Formula & Symmetry & Theory & Cell volume per atom [Å3/atom] & experiment \\
\hline
pyrochlore Y2Ge2O7 & Fd-3m & HSE06 & 11.0 & Y2Ge2O7 (P43212): volume 13.01 Å³/atom (295 K, diffraction) \\